Within r2SCAN meta-GGA, Si on O's site in amorphous Hf2Si2O5N2 (mean over sites, Fermi level at the valence band's top, against Si and O2 molecules) (remark: the same calculation in HSE06 failed its lab check in oxides; a learned potential made the glass) is found to have an E_form for charge state +2 of 3.65 eV, an E_form for charge state +1 of 5.92 eV, an E_form for charge state 0 of 7.55 eV, an E_form for charge state -1 of 10.45 eV and an E_form for charge state -2 of 13.21 eV.
Within r2SCAN meta-GGA, Ir₂CaGe₂ (I4/mmm, No. 139) is found to have a resistivity ρa at T = 300 K of 20 micro-ohm cm and a ρc(300 K) of 11 micro-ohm cm.
Os₂CaO₆ (P3̄1m, No. 162) was studied in r2SCAN meta-GGA, where its net magnetic moment μ equals 0.00 μB per atom.
triphylite (lithium iron(II) phosphate) was studied in r2SCAN+U, where its lithium electric field gradient (Vzz) equals 0.131 ×10²¹ V/m², its electric field gradient asymmetry η at the lithium nucleus equals 0.85, its absolute value of eQV_zz/h at the lithium nucleus equals 0.127 MHz, its highest zero-field quadrupole resonance frequency of the Li nuclei equals 0.071 MHz, its iron electric field gradient (Vzz) equals 19.7 ×10²¹ V/m² and its electric field gradient asymmetry η at the iron nucleus equals 0.19. Experimentally, LiFePO4 (Pnma) has a field gradient asymmetry of 0.77 (for Fe, at 4.2 K, by Mössbauer spectroscopy, on a powder).